FrYPo2 (space group P63/mmc) / r2SCAN+rVV10 shifted to the HSE06 gap / calculated energy difference ΔE (absorption onset minus band gap): 0.43 eV / absorption threshold for vertical transitions at α = 10 μm⁻¹: 2.56 eV / direct-transition absorption coefficient α(589 nm): 0.45 per μm / limiting efficiency of a 0.5-micrometre-thick solar cell based on the direct absorption spectrum: 16.3 %
Y8SnBi3Te4 (space group R-3m) / r2SCAN+rVV10 / intraband plasma frequency: 4.01 eV / r.m.s. Fermi speed: 7.58 ×10⁵ m/s / ρ·λ: 23.5 ×10⁻¹⁶ Ω m² / minimum plasma energy ħω_p: 4.00 eV / largest principal value of ω_p: 4.03 eV / resistivity × MFP along the best axis: 23.3 ×10⁻¹⁶ Ω m²
MgPd6Ga8 (space group R-3), (0001)-oriented surface, 10.3 Å film / MS-PBEl (remark: doubtful) / electronic density of states near the Fermi level (within about 0.2 eV): 0.300 states/eV per atom
BaGaAlSe4 (space group P4/nbm), +1.5% biaxial strain in the (001) plane / HSE06 hybrid DFT / wavenumber of the lowest-lying optical phonon at the Brillouin zone centre (negative if imaginary): 36.20 cm^-1
NiPt2Zn (space group P4/mmm), double counting: fixed, kelvin: 600 / PBEsol+DMFT at 600 K with a fixed double counting / magnetic-ion share of the DMFT DOS at the gap edge where that share is smaller (0 if gapless or if a wide band sets the gap): 0.00 %
Au2PuBr6 (space group C2/c) / r2SCAN+rVV10 / average atomic basin volume of gold from Bader analysis: 27.0 Å3 / average atomic basin volume of plutonium from Bader analysis: 19.7 Å3 / average atomic basin volume of bromine from Bader analysis: 34.9 Å3
HoMn2Ge2 (space group I4/mmm) / r2SCAN meta-GGA / total magnetization excluding 4f moments: 0.00 μB per formula unit
GaAl2N3 (space group I4/mmm), -0.8% biaxial strain in the (001) plane / HSE06 hybrid DFT / calculated minimum direct energy gap: 5.144 eV; vs experimental value: GaAl2N3 (alloy, P63mc): band gap = 4.87 eV (film, optical transmittance and reflectance)
Na3GaH6 (space group Cmc2_1) / r2SCAN meta-GGA / hole effective mass along the c axis: 0.90 m0 / hole effective mass along the a axis: 8.2 m0 / m_h* (∥ b): 18 m0
Ca2Mg3Ag (space group P63/mmc) / r2SCAN meta-GGA / absorptive part of the interband relative permittivity at 3 eV: 3.8 / absorptive part of the interband relative permittivity at 5 eV: 3.5
KMgBO3 (space group P2_13), at 300 K / r2SCAN meta-GGA / third-order anharmonic force in classically sampled thermal configurations as a percent of the harmonic force: 14 / four-phonon percentage of the total scattering rate of heat-carrying phonons: 12 / percentage contribution of tunneling to thermal conductivity: 16
BaZnGaF7 (space group P2_1/c), small electron polaron / r2SCAN meta-GGA / self-trapping energy E_ST: 0.76 eV / E_c − E_t: 3.56 eV / structural distortion energy ΔE_dist: 2.80 eV
InVO4-III / r2SCAN meta-GGA / Froehlich coupling parameter of the electron polaron: 4.19 / polaron binding energy for electrons: 290 meV / α_h: 2.84 / binding energy E_pol of a hole polaron: 186 meV / average LO phonon energy: 63 meV
Li2CdUCl8 (space group P2/m) / r2SCAN+U / energy above hull (E_hull): 40 meV per atom / volumetric mass density: 3.59 g/cm3
MgGa2SiN4 (space group I-42m), -3% biaxial strain in the (001) plane / r2SCAN0 / calculated E_gap: 5.54 eV
C14H8N2 (space group C2/c) / r2SCAN+rVV10 / effective mass of electrons along the ab-plane normal: 3.5 m0 / effective electron mass in the b direction: 3.8 m0 / electron effective mass along a: 18 m0
CsCd(NO2)3 (space group R3) / r2SCAN meta-GGA / V_zz(N): -10.7 ×10²¹ V/m² / EFG asymmetry (N): 0.31 / absolute value of eQV_zz/h at the nitrogen nucleus: 5.31 MHz / highest pure quadrupole resonance frequency of nitrogen: 4.39 MHz
LaDy3S6 (space group P21/m), at 600 K / r2SCAN meta-GGA / third-order anharmonic force in classically sampled thermal configurations as a percent of the harmonic force: 24 / four-phonon percentage of the total scattering rate of heat-carrying phonons: 8 / percentage contribution of tunneling to thermal conductivity: 15
Cu2O (space group Cmcm), (010)-oriented surface, top layer Cu, then O, from the bulk band edges / r2SCAN meta-GGA / conduction band minimum below the vacuum level: 3.79 eV; vs experimental value: Cu2O (cuprite, Pn-3m): surface electron affinity = 3.2 eV
NaB3SeO7 (space group P2_1/c) / r2SCAN meta-GGA / shortest B–O bond length: 1.35 angstrom / shortest Se–O bond length: 1.63 angstrom / shortest Na–O bond length: 2.38 angstrom
Ni3PdTe8 (space group C2/m) / r2SCAN+rVV10 / real part of the dielectric constant at a wavelength of 633 nm: -5.3 / imaginary relative permittivity (2nk) at 633 nm: 18
Heusler Ni2HfAl (space group Fm-3m), (110) surface, ending in Ni2HfAl over Ni2HfAl / r2SCAN meta-GGA / work function: 4.10 eV
RhC6N6H3 (space group P-31m), -1.2% biaxial strain in the (0001) plane / HSE06 hybrid DFT (remark: doubtful) / effective mass of electrons: 2.10 m0
ordered Ta0.5Nb0.5As (space group Imm2), (105)-oriented surface / r2SCAN+rVV10 / E_surf: 2.30 J m-2
Zr2PdAl3 (space group P6_3/mmc), (10-10)-oriented surface, 9.2 Å film / PET-OMat-S (machine-learned potential) / E_surf: 1.52 J m-2
Y6CoPt2 (space group P2_1/c) / r2SCAN meta-GGA / PDOS(E_F) of yttrium 4d orbitals per eV per atom of Y: 0.87 / PDOS(E_F) of cobalt 3d orbitals per eV per atom of Co: 0.34 / PDOS(E_F) of platinum 5d orbitals per eV per atom of Pt: 0.11
InGa2AlAs4 (space group I-4) / evGW@r2SCAN / calculated minimum direct energy gap: 1.679 eV
La4SnBi2Te (space group I-4m2) / r2SCAN+rVV10 / V_zz(Sn): -3.55 ×10²¹ V/m² / EFG asymmetry (Sn): 0.00 / V_zz(Te): -1.28 ×10²¹ V/m² / EFG asymmetry (Te): 0.00
PdPtB (space group Fdd2) / HISS / electronic density of states near the Fermi level (within about 0.4 eV): 0.186 states/eV per atom
Ag2AuTe5 (space group C2/m) / r2SCAN+rVV10 / modulus of elasticity in shear: 20.7 GPa / elastic modulus (E): 56.0 GPa / negative ratio of transverse to axial strain: 0.35 / volumetric mass density: 8.23 g/cm3 / hydrostatic bulk modulus: 61.6 GPa / universal anisotropic index: 1.9
LuScS2Br2 (space group Pmm2) / r2SCAN+rVV10 shifted to the HSE06 gap / refractive index n_a at 589 nm: 2.33 / RI at 589 nm (along b): 2.40 / refractive index n_c at 589 nm: 2.20
CaBi2O4 (space group R3m) / HSE06 hybrid DFT / calculated smallest direct band-gap energy E_g,dir: 2.92 eV / calculated band gap in the presence of spin-orbit coupling: 1.96 eV / calculated direct gap E_g,dir with spin-orbit coupling included: 2.56 eV